Crystal & Symmetry & Case & Theory & Result & measured \\
\hline
NbSbO4 & Pc & - & r2SCANh & energy of formation -2.21 eV per atom & - \\
alpha-rubidium telluride & No. 62 & - & HSE06 & calculated least direct gap 2.60 eV; calculated band gap with spin-orbit coupling 2.42 eV; calculated least direct gap with spin-orbit coupling 2.42 eV & Rb2Te (phase not stated): band gap 3.3 eV \\
Lu4Ba3O9 & No. 146 & +2.4% biaxial strain in the (10-10) plane, other dimensions held & r2SCAN & calculated band gap 3.83 eV & unstrained Lu4Ba3O9 (R3): band gap 5.64 eV (powder, diffuse reflectance) \\
chalcopyrite silver aluminum selenide & - & +2% uniaxial strain along [100] & PET-OMAD-S (machine-learned potential) & volume 24.1 Å³ per atom & unstrained AgAlSe2 (I-42d): volume 23.83 Å³/atom (diffraction) \\